With HSE06, we obtain for BaSrCaFeO6 (space group F-43m) a calculated energy band gap of 0.0 eV.
Calculations on Ba3Y(BO3)3 (space group R-3) with r2SCAN yield a calculated energy band gap of 5.4 eV.
Calculations on Sr2Mn(BO3)2 (space group R-3m) with HSE06 yield a calculated energy band gap of 4.3 eV.
With GAM, we obtain for N2O (space group Pnma) (at 2 GPa) a calculated energy band gap of 5.8 eV.
Calculations on SrLaNbO5 (space group P2_1/c) (NM calculation) with r2SCAN yield a calculated energy band gap of 3.5 eV.
With HSE06, we obtain for Mn3Sb2S6 (space group Cmc2_1) a calculated energy band gap of 1.7 eV.
With HSE06, we obtain for MgMn5S8 (space group I-4m2) a calculated energy band gap of 0.0 eV.
With HSE06, we obtain for Na3BaSr2Sb3 (space group Amm2) a calculated energy band gap of 1.6 eV.
Calculations on PdTiO4 (space group Cmmm) with r2SCANh yield a calculated energy band gap of 0.9 eV.
Calculations on ZrIn6 (space group Fm-3m) with rMS-RPBEl yield a calculated energy band gap of 0.0 eV.
Calculations on a (100)-oriented surface of Cs2PtH4 (space group P4_2/mnm) (film thickness 12.2 Å) with PBEsol yield a calculated energy band gap of 3.1 eV.
Calculations on Ba4AgAu2Bi (space group R3m) (R3m-ordered, unlike-pair fraction 75%) with PBEsol yield a calculated energy band gap of 0.0 eV.
As measured, Zr2N2S (P63/mmc) has an optical gap of 2.9 eV (film, nanostructure, 99 nm, ellipsometry). With HSE06, we obtain for Zr2N2S (space group P-3m1) a calculated energy band gap of 1.4 eV.
With HSE06, we obtain for CaSn2Te3 (space group P-3m1) a calculated energy band gap of 0.9 eV.
Calculations on MnN (space group Pmmn) with HSE06 yield a calculated energy band gap of 0.0 eV.
Calculations on Rb3CePm2S6 (space group C2/m) with HSE06 (remark: 4f levels left out) yield a calculated energy band gap of 2.9 eV.
Calculations on C10H10O6 (space group P-1) with HSE06 yield a calculated energy band gap of 4.5 eV.
Calculations on Ga3BN4 (space group Cm) with r2SCAN yield a calculated energy band gap of 2.8 eV.
With HSE06, we obtain for Cu2ZnSnTe2Se2 (space group P1) a calculated energy band gap of 0.8 eV.
With HSE06, we obtain for GdSn23O47F (space group Amm2) a calculated energy band gap of 2.8 eV.
With HSE06, we obtain for Ba2TeS (space group R3m) a calculated energy band gap of 2.4 eV.
Calculations on YAlO3 (space group Pnma) with HSE06 yield a calculated energy band gap of 7.4 eV.
With HSE06, we obtain for Ti2V3Cu (space group R-3m) a calculated energy band gap of 0.0 eV.
With HSE06, we obtain for SrCaVO3 (space group P2/c) (superlattice with a 2 + 2 repeat) (remark: not the ground state) a calculated energy band gap of 2.0 eV.
With PBEsol, we obtain for AuBi2S3F (space group P2_1/m) (lattice fixed to that of AgBi2S3F) a calculated energy band gap of 0.0 eV.
Calculations on Lu6TeO12 (space group R-3) (lattice fixed to that of Y6TeO12) with PBEsol+SOC yield a calculated energy band gap of 2.3 eV.
Calculations on Sc2SiGe (space group Pm) with WC yield a calculated energy band gap of 0.0 eV.
With r2SCANh, we obtain for Zn16PdSn7O32 (space group C2/m) a calculated energy band gap of 2.6 eV.
With HSE06, we obtain for Cu2MgSnTe4 (space group I-42m) a calculated energy band gap of 0.9 eV.
With r2SCAN, we obtain for Ti6ZnGa (space group Pm-3) a calculated energy band gap of 0.0 eV.
In the lab, TlInTe2 (I4/mcm) shows a band gap of 0.86 eV (indirect). With CAM-B3LYP, we obtain for tetragonal TlInTe2 (after r2SCAN+rVV10 structural relaxation) a calculated energy band gap of 3.3 eV.
Calculations on HfZr2S5Te (space group P1) (P1 order with 44% unlike pairs) with HSE06+D3 yield a calculated energy band gap of 1.4 eV.